Simulation summary

compound & symmetry & case & measured & theory & remark & result \\
\hline
Y2PtAu3Al4 & P-4m2 & - & - & r2SCAN & - & E_above_hull 31 meV per atom; cohesive energy Ec 4.73 eV/atom; DOS(EF) 0.42 per eV per atom; bare linear specific-heat coefficient γb 9.9 mJ/(mol K²); density ρ 9.29 g/cm^3; E_form (SOC) -0.902 eV/atom \\
Tl2SiF6 & Fm-3m, No. 225 & - & - & r2SCAN & - & Cv (T = 50 K) 78.3 J/(mol K); Cv (T = 100 K) 107.1 J/(mol K); Cv (T = 200 K) 153.9 J/(mol K); Cv (T = 298 K) 180.9 J/(mol K); Cv (T = 600 K) 210.6 J/(mol K); Cv (T = 1000 K) 219.6 J/(mol K) \\
melt-quenched amorphous 45.5HfO2–34.7ZrO2–12.6La2O3–7.2Al2O3 (mol%) & - & - & - & r2SCAN+rVV10 & a learned potential made the glass & phonon entropy at 300 K 2.47 k_B per atom; zero-point energy 66.5 meV per atom \\
TaCo2B2 & I4/mmm, No. 139 & - & - & PBEsol, harmonic & - & ω_upper/ω_lower for the first phonon band gap (PBEsol, 1 if none) 1.13; ZPE (PBEsol) 66.7 meV per atom; S_vib (298 K, PBEsol) 94.5 J/(mol K); ρc_v (PBEsol, harmonic, 298 K) 3.36 MJ/(m³·K) \\
Hf4MnNiP2 & Pm & - & - & r2SCAN & - & E_above_hull 67 meV per atom; cohesive energy Ec 5.90 eV/atom; DOS(EF) 0.41 per eV per atom; bare linear specific-heat coefficient γb 7.68 mJ/(mol K²); density ρ 11.2 g/cm^3; E_form (SOC) -0.885 eV/atom \\
EuIr2Si2 & I4/mmm & - & Sommerfeld coefficient = 33 mJ/(mol K²) (at low temperatures, from the heat capacity, on a single crystal) & r2SCAN & - & E_above_hull 0.0 meV per atom; cohesive energy Ec 6.21 eV/atom; DOS(EF) 0.51 per eV per atom; bare linear specific-heat coefficient γb 6.05 mJ/(mol K²); density ρ 11.52 g/cm^3; E_form (SOC) -1.042 eV/atom \\
Ag2SnSe3 & Imm2, No. 44 & - & Ag2SnSe3 (cubic): density = 7.02 g/cm³ (synthesized at 6.5 GPa and 1000 C) & r2SCAN+rVV10 & - & E_above_hull 34 meV per atom; cohesive energy Ec 3.24 eV/atom; DOS(EF) 0.03 per eV per atom; bare linear specific-heat coefficient γb 0.42 mJ/(mol K²); density ρ 5.79 g/cm^3; E_form (SOC) -0.248 eV/atom \\
La4C5Cl2 & C2/m & - & - & r2SCAN & - & E_above_hull 13 meV per atom; cohesive energy Ec 6.17 eV/atom; DOS(EF) 0.36 per eV per atom; bare linear specific-heat coefficient γb 9.5 mJ/(mol K²); density ρ 4.99 g/cm^3 \\
L12 Pd3Cu & - & - & - & r2SCAN & - & E_above_hull 0.0 meV per atom; cohesive energy Ec 4.11 eV/atom; DOS(EF) 1.08 per eV per atom; bare linear specific-heat coefficient γb 10.16 mJ/(mol K²); density ρ 11.25 g/cm^3 \\
Y6C3S & P21/m, No. 11 & - & - & r2SCAN & - & E_above_hull 86 meV per atom; cohesive energy Ec 5.83 eV/atom; DOS(EF) 0.35 per eV per atom; bare linear specific-heat coefficient γb 8.2 mJ/(mol K²); density ρ 4.71 g/cm^3 \\
Ti6N & P-31m, No. 162 & (0001) in-plane biaxial strain of +0.5% & - & PBEsol+DMFT & - & electronic heat capacity coefficient 19.124 mJ/(mol K²) \\
Ti2CoNiSi2 & R3m, No. 160 & (0001) in-plane biaxial strain of +3%, no out-of-plane cell relaxation & - & PBEsol+DMFT & - & electronic heat capacity coefficient 13.140 mJ/(mol K²) \\